Zr₂SnC MAX phase (space group P6₃/mmc, no. 194) (element: C) was studied in a learned potential, harmonic, on a structure that the potential relaxed and DFT didn't, where its first phononic band gap edge ratio from a machine-learned interatomic potential (upper/lower, 1 when there is no gap) equals 1.98, its ZPE (MLIP) equals 49.5 meV atom⁻¹, its MLIP vibrational entropy S_vib at 298 K equals 104.8 J/(mol K), its C-projected average phonon frequency ⟨ω⟩ (ML potential) equals 548 cm⁻¹ and its one-dimensional root-mean-square displacement of carbon at 298 K (MLIP) equals 0.065 Å.
Within a learned potential, harmonic, on a structure that the potential relaxed and DFT didn't, triclinic ordered Sn₀.₅Si₀.₅O₂ (space group P1̄, no. 2) is found to have a first phononic band gap edge ratio from a machine-learned interatomic potential (upper/lower, 1 when there is no gap) of 1.01, a ZPE (MLIP) of 90.7 meV atom⁻¹ and a MLIP vibrational entropy S_vib at 298 K of 43.5 J/(mol K).
Within a learned potential, harmonic, on a structure that the potential relaxed and DFT didn't, orthorhombic Y₃HgSe₂ (space group Immm, no. 71) is found to have a first phononic band gap edge ratio from a machine-learned interatomic potential (upper/lower, 1 when there is no gap) of 1, a ZPE (MLIP) of 25.0 meV atom⁻¹ and a MLIP vibrational entropy S_vib at 298 K of 229.8 J/(mol K).
Within a learned potential, harmonic, on a structure that the potential relaxed and DFT didn't, tetragonal Na₂PdH₄ (space group I4/mmm, no. 139) is found to have a first phononic band gap edge ratio from a machine-learned interatomic potential (upper/lower, 1 when there is no gap) of 1.41, a ZPE (MLIP) of 123.1 meV atom⁻¹ and a MLIP vibrational entropy S_vib at 298 K of 131.6 J/(mol K).
Within PET-MAD, harmonic, on a structure that the potential relaxed and DFT didn't, orthorhombic Ba₂La₂NbAs₅ (space group Pmc2₁, no. 26) is found to have a first phononic band gap edge ratio from a machine-learned interatomic potential (upper/lower, 1 when there is no gap) of 1.08, a ZPE (MLIP) of 23.0 meV atom⁻¹ and a MLIP vibrational entropy S_vib at 298 K of 410 J/(mol K).
cubic BaSrNiWO₆ (space group F4̄3m, no. 216) was studied in a learned potential, harmonic, on a structure that the potential relaxed and DFT didn't, where its first phononic band gap edge ratio from a machine-learned interatomic potential (upper/lower, 1 when there is no gap) equals 1.19, its ZPE (MLIP) equals 59.4 meV atom⁻¹ and its MLIP vibrational entropy S_vib at 298 K equals 232 J/(mol K).
triclinic GaAlBN₃ (space group P1, no. 1) was studied in PET-MAD, harmonic, on a structure that the potential relaxed and DFT didn't, where its first phononic band gap edge ratio from a machine-learned interatomic potential (upper/lower, 1 when there is no gap) equals 1.02, its ZPE (MLIP) equals 109.7 meV atom⁻¹ and its MLIP vibrational entropy S_vib at 298 K equals 65.4 J/(mol K).
orthorhombic SrRu₂S₅ (space group Cmc2₁, no. 36) was studied in PET-MAD, harmonic, on a structure that the potential relaxed and DFT didn't, where its first phononic band gap edge ratio from a machine-learned interatomic potential (upper/lower, 1 when there is no gap) equals 1, its ZPE (MLIP) equals 45.9 meV atom⁻¹ and its MLIP vibrational entropy S_vib at 298 K equals 197.6 J/(mol K).
triclinic SrGeO₃ (space group P1̄, no. 2) was studied in a learned potential, harmonic, on a structure that the potential relaxed and DFT didn't, where its first phononic band gap edge ratio from a machine-learned interatomic potential (upper/lower, 1 when there is no gap) equals 1.04, its ZPE (MLIP) equals 67.0 meV atom⁻¹ and its MLIP vibrational entropy S_vib at 298 K equals 109.5 J/(mol K).
Within PET-MAD, harmonic, on a structure that the potential relaxed and DFT didn't, orthorhombic Nb₂MoO₆ (space group Pbcn, no. 60) is found to have a first phononic band gap edge ratio from a machine-learned interatomic potential (upper/lower, 1 when there is no gap) of 1.02, a ZPE (MLIP) of 63.2 meV atom⁻¹ and a MLIP vibrational entropy S_vib at 298 K of 173.7 J/(mol K).
Within PET-OMat, harmonic, on a structure that the potential relaxed and DFT didn't, monoclinic Y₅Si₂ (space group C2/m, no. 12) is found to have a first phononic band gap edge ratio from a machine-learned interatomic potential (upper/lower, 1 when there is no gap) of 1.18, a ZPE (MLIP) of 26.6 meV atom⁻¹ and a MLIP vibrational entropy S_vib at 298 K of 265.3 J/(mol K).
Within a learned potential, harmonic, on a structure that the potential relaxed and DFT didn't, orthorhombic Ta₅B₃C₂ (space group Cmcm, no. 63) is found to have a first phononic band gap edge ratio from a machine-learned interatomic potential (upper/lower, 1 when there is no gap) of 1.7, a ZPE (MLIP) of 70.1 meV atom⁻¹ and a MLIP vibrational entropy S_vib at 298 K of 200 J/(mol K).
Within a learned potential, harmonic, on a structure that the potential relaxed and DFT didn't, orthorhombic La₃InTe₆ (space group P2₁2₁2, no. 18) is found to have a first phononic band gap edge ratio from a machine-learned interatomic potential (upper/lower, 1 when there is no gap) of 1.13, a ZPE (MLIP) of 19.1 meV atom⁻¹ and a MLIP vibrational entropy S_vib at 298 K of 449 J/(mol K).
Within PET-MAD, harmonic, on a structure that the potential relaxed and DFT didn't, monoclinic MgZnBeO₃ (space group Cc, no. 9) is found to have a first phononic band gap edge ratio from a machine-learned interatomic potential (upper/lower, 1 when there is no gap) of 1, a ZPE (MLIP) of 81.5 meV atom⁻¹ and a MLIP vibrational entropy S_vib at 298 K of 88.2 J/(mol K).
Within a learned potential, harmonic, on a structure that the potential relaxed and DFT didn't, CaY2O4 (space group Pnma) is found to have a first phononic band gap edge ratio from a machine-learned interatomic potential (upper/lower, 1 when there is no gap) of 1.1, a ZPE (MLIP) of 57.2 meV atom⁻¹ and a MLIP vibrational entropy S_vib at 298 K of 147.0 J/(mol K).
Within a learned potential, harmonic, on a structure that the potential relaxed and DFT didn't, tetragonal ordered InAs₀.₅P₀.₅ (space group P4̄m2, no. 115) (element: In) is found to have a first phononic band gap edge ratio from a machine-learned interatomic potential (upper/lower, 1 when there is no gap) of 1.17, a ZPE (MLIP) of 33.7 meV atom⁻¹, a MLIP vibrational entropy S_vib at 298 K of 68.8 J/(mol K), an In-projected average phonon frequency ⟨ω⟩ (ML potential) of 125 cm⁻¹ and a one-dimensional root-mean-square displacement of indium at 298 K (MLIP) of 0.122 Å.
Within a learned potential, harmonic, on a structure that the potential relaxed and DFT didn't, hexagonal Sc₂Si₃O₉ (space group P6₃/mcm, no. 193) is found to have a first phononic band gap edge ratio from a machine-learned interatomic potential (upper/lower, 1 when there is no gap) of 1.15, a ZPE (MLIP) of 94.3 meV atom⁻¹ and a MLIP vibrational entropy S_vib at 298 K of 197 J/(mol K).
YCrTeO6 (space group P312) was studied in a learned potential, harmonic, on a structure that the potential relaxed and DFT didn't, where its first phononic band gap edge ratio from a machine-learned interatomic potential (upper/lower, 1 when there is no gap) equals 1.19, its ZPE (MLIP) equals 76.6 meV atom⁻¹ and its MLIP vibrational entropy S_vib at 298 K equals 144.9 J/(mol K).
Within a learned potential, harmonic, on a structure that the potential relaxed and DFT didn't, monoclinic Ti(CO₃)₂ (space group P2₁/c, no. 14) is found to have a first phononic band gap edge ratio from a machine-learned interatomic potential (upper/lower, 1 when there is no gap) of 1.22, a ZPE (MLIP) of 113.3 meV atom⁻¹ and a MLIP vibrational entropy S_vib at 298 K of 135.0 J/(mol K).
Within PET-MAD, harmonic, on a structure that the potential relaxed and DFT didn't, rhombohedral RuCu₃Si₃ (space group R3, no. 146) is found to have a first phononic band gap edge ratio from a machine-learned interatomic potential (upper/lower, 1 when there is no gap) of 1.1, a ZPE (MLIP) of 41.2 meV atom⁻¹ and a MLIP vibrational entropy S_vib at 298 K of 192.5 J/(mol K).
monoclinic LaHfFe₂ (space group P2/m, no. 10) was studied in PET-OMat, harmonic, on a structure that the potential relaxed and DFT didn't, where its first phononic band gap edge ratio from a machine-learned interatomic potential (upper/lower, 1 when there is no gap) equals 1, its ZPE (MLIP) equals 26.4 meV atom⁻¹ and its MLIP vibrational entropy S_vib at 298 K equals 155.2 J/(mol K).
Within PET-MAD, harmonic, on a structure that the potential relaxed and DFT didn't, orthorhombic AuAl₅Si₄ (space group Pmm2, no. 25) is found to have a first phononic band gap edge ratio from a machine-learned interatomic potential (upper/lower, 1 when there is no gap) of 1, a ZPE (MLIP) of 47.4 meV atom⁻¹ and a MLIP vibrational entropy S_vib at 298 K of 248 J/(mol K).
Within PET-MAD, harmonic, on a structure that the potential relaxed and DFT didn't, MgHg3O4 (space group C2) is found to have a first phononic band gap edge ratio from a machine-learned interatomic potential (upper/lower, 1 when there is no gap) of 1, a ZPE (MLIP) of 50.8 meV atom⁻¹ and a MLIP vibrational entropy S_vib at 298 K of 236.0 J/(mol K).
tetragonal ZrAsF (space group P4/nmm, no. 129) was studied in PET-MAD, harmonic, on a structure that the potential relaxed and DFT didn't, where its first phononic band gap edge ratio from a machine-learned interatomic potential (upper/lower, 1 when there is no gap) equals 1, its ZPE (MLIP) equals 37.7 meV atom⁻¹ and its MLIP vibrational entropy S_vib at 298 K equals 84.6 J/(mol K).
orthorhombic B₄CN₂ (space group Imma, no. 74) was studied in a learned potential, harmonic, on a structure that the potential relaxed and DFT didn't, where its first phononic band gap edge ratio from a machine-learned interatomic potential (upper/lower, 1 when there is no gap) equals 1, its ZPE (MLIP) equals 145.7 meV atom⁻¹ and its MLIP vibrational entropy S_vib at 298 K equals 31.5 J/(mol K).
Within a learned potential, harmonic, on a structure that the potential relaxed and DFT didn't, cubic Sc₃Al₅O₁₂ (space group Ia3̄d, no. 230) is found to have a first phononic band gap edge ratio from a machine-learned interatomic potential (upper/lower, 1 when there is no gap) of 1.07, a ZPE (MLIP) of 85.8 meV atom⁻¹ and a MLIP vibrational entropy S_vib at 298 K of 264 J/(mol K).
Within a learned potential, harmonic, on a structure that the potential relaxed and DFT didn't, trigonal Zr₂AsN₂ (space group P3̄m1, no. 164) is found to have a first phononic band gap edge ratio from a machine-learned interatomic potential (upper/lower, 1 when there is no gap) of 1.38, a ZPE (MLIP) of 59.6 meV atom⁻¹ and a MLIP vibrational entropy S_vib at 298 K of 118.5 J/(mol K).
Within a learned potential, harmonic, on a structure that the potential relaxed and DFT didn't, CsClO4 (space group F-43m) is found to have a first phononic band gap edge ratio from a machine-learned interatomic potential (upper/lower, 1 when there is no gap) of 4.31, a ZPE (MLIP) of 81.0 meV atom⁻¹ and a MLIP vibrational entropy S_vib at 298 K of 172.2 J/(mol K). In the lab, CsClO4 (Pnma) shows a standard entropy of 175.1 J/(mol K) (298.15 K, evaluated compilation).
Within PET-OMat, harmonic, on a structure that the potential relaxed and DFT didn't, orthorhombic Y₆CrGe (space group Amm2, no. 38) is found to have a first phononic band gap edge ratio from a machine-learned interatomic potential (upper/lower, 1 when there is no gap) of 1.04, a ZPE (MLIP) of 20.2 meV atom⁻¹ and a MLIP vibrational entropy S_vib at 298 K of 345.6 J/(mol K).
Within PET-MAD, harmonic, on a structure that the potential relaxed and DFT didn't, monoclinic LaBiPdS₅ (space group P2₁, no. 4) is found to have a first phononic band gap edge ratio from a machine-learned interatomic potential (upper/lower, 1 when there is no gap) of 1.05, a ZPE (MLIP) of 34.1 meV atom⁻¹ and a MLIP vibrational entropy S_vib at 298 K of 271.2 J/(mol K).
monoclinic K₄BN₂Cl (space group P2₁/c, no. 14) was studied in PET-MAD, harmonic, on a structure that the potential relaxed and DFT didn't, where its first phononic band gap edge ratio from a machine-learned interatomic potential (upper/lower, 1 when there is no gap) equals 1.07, its ZPE (MLIP) equals 51.2 meV atom⁻¹ and its MLIP vibrational entropy S_vib at 298 K equals 276.8 J/(mol K).
Ti2Si5 (space group P-4m2) was studied in PET-MAD, harmonic, on a structure that the potential relaxed and DFT didn't, where its first phononic band gap edge ratio from a machine-learned interatomic potential (upper/lower, 1 when there is no gap) equals 1, its ZPE (MLIP) equals 53.9 meV atom⁻¹ and its MLIP vibrational entropy S_vib at 298 K equals 143.5 J/(mol K).